DFT results

At the PBE+rVV10L level, hcp Mg (+4.5% (10-10) biaxial strain) shows a V/N of 23.9 Å³/atom. As measured, unstrained Mg (P63/mmc) has a volume of 23.79 Å³/atom (diffraction).